Computed values

[r2SCAN+rVV10] Na2TaIrSb2 (P-4m2, #115): density = 8.19 g/cm³, cohesive energy = 4.24 eV/atom, states at Fermi level = 0.48 per eV per atom
[DFT (r2SCAN)] GaNbO3 (R-3): net magnetic moment = 0.00 μB per atom
[DFT (r2SCAN)] Ba2GaSbO6 (Fm-3m, #225): formation energy = -2.41 eV per atom
[HSE06@PBE] B1 NaI: calculated band gap = 4.65 eV [experimental value: band gap 5.89 eV]
[DFT (r2SCAN)] TiCrC2 (R-3m, #166): formation energy = -0.42 eV per atom
[r2SCAN+rVV10] NaCuS (Pnma, #62): formation energy = -0.77 eV per atom
[DFT (LDA)] Bi2Te3 (R-3m, #166), sheet, 1-layer (remark: doubtful: it includes the strain energy of another functional's geometry): formation energy = -0.13 eV per atom
[hybrid DFT (HSE06)] TlSbF6 (R-3, #148): calculated least direct gap = 5.89 eV
[r2SCAN+U] Fe2Mo2O9 (R-3, #148): density = 2.67 g/cm³
[DFT (r2SCAN)] YAlO3 (I4/mcm, #140): net magnetic moment = 0.00 μB per atom
[LDA, of the electrons alone, at long wavelengths] YP2O6F (I212121, #24): refractive index = 1.648, birefringence = 0.063
[DFT (r2SCAN)] AgAlTe2 (I-42d, #122): calculated band gap = 1.69 eV [experimental value: band gap 2.27 eV (chalcopyrite, 300 K)]
[DFT (r2SCAN)] MnCo2 (P-3m1, #164): formation energy = -0.04 eV per atom
[WC] AlBAs2 (P-4m2, #115), -1% (001) biaxial strain: mean electron effective mass = 0.43 electron masses
[evGW0] Cs2S2 (Immm, #71): calculated band gap = 4.05 eV
[r2SCAN+D4] B4H4S6 (P-1, #2): density = 1.65 g/cm³, energy above competing phases = 145 meV/atom
[DFT (r2SCAN)] SiPO3N (R3): formation energy = -2.10 eV per atom
[r2SCAN+U] cubic K2CrF6 (Fm-3m): formation energy = -2.96 eV per atom
[DFT (PBEsol)] PdTe2 (P-3m1, #164): lattice constant a = 4.040 Å, lattice constant c = 5.074 Å, density = 8.372 g/cm³, mean distance to the nearest neighbour = 2.697 Å, shortest distance from Te to its first shell of neighbours = 2.697 Å, longest distance from Te to its first shell of neighbours = 2.697 Å [experimental value: a = 4.036, c = 5.128 Å (CdI2 type), density 8.29 g/cm³ (CdI2 type, polycrystal)]
[DFT (PBE)] RbMnF4 (C2/m, #12): largest atomic moment = 3.10 μB, magnetisation = 0.39 T, lead of parallel spins over the best other order = 5 meV per magnetic atom [experimental value: RbMnF4 (P21/c): ordered moment 2.47 μB (for Mn, low temperature, neutron diffraction)]
[PBE+D3(BJ)] ZrMo2O8 (P-3m1, #164), -0.75% (0001) biaxial strain: static dielectric constant = 11.9
[DFT (PBEsol)] BN (F-43m), at 2 GPa: bulk modulus = 393 GPa [experimental value: BN (zincblende, F-43m) at ambient pressure: bulk modulus 382 GPa (angle-dispersive XRD)]
[DFT (r2SCAN)] K2LiCoH6 (Fm-3m, #225): density = 2.24 g/cm³, cohesive energy = 2.50 eV/atom
[DFT (PBEsol)] ZrNbCN (P4/mmm, #123), +1% biaxial strain in (001), no Poisson relaxation: mean distance to the nearest neighbour = 2.239 Å, shortest distance from Nb to its first shell of neighbours = 2.239 Å, longest distance from Nb to its first shell of neighbours = 2.289 Å
[vdW-DF3-opt2] Na2CuAlP2 (Ibam): formation energy = -0.49 eV per atom
[DFT (r2SCAN)] NbWAl6 (Cmmm, #65): elastic Debye temperature = 551.3 K
[PET-OMat-S (machine-learned potential)] A15 Mo3Ga (Pm-3n, #223): volume = 15.2 Å³ per atom [experimental value: volume 15.06 Å³/atom (65 K, diffraction)]
[r2SCAN+rVV10] TiW2NiB3 (C2/m, #12): density = 11.80 g/cm³, energy above competing phases = 35 meV/atom, cohesive energy = 7.14 eV/atom, states at Fermi level = 0.41 per eV per atom
[DFT (PBEsol)] ordered Na0.5Li0.5Cl (P4/mmm, #123), neutral point defect V_Cl (next to 4 Li and 2 Na), cell size N_atoms = 32: mean outward shift of the defect site's first shell of neighbours = 0.010 Å, largest shift of a host atom = 0.332 Å
[DFT (PBEsol)] In2AlP3 (P-3m1, #164): bulk modulus = 91 GPa
[DFT (r2SCAN)] CsCo2S3 (Cmcm, #63): net magnetic moment = 0.00 μB per atom
[r2SCAN+rVV10 with independent particles and HSE06's gap, where absorption reaches 1 per μm] SiS4 (I41/amd, #141), gap: HSE06, wavelength: 589, thickness: 500 (remark: by direct transitions alone, 1.64 eV above the indirect gap): photon energy at which absorption reaches 1 per μm = 3.08 eV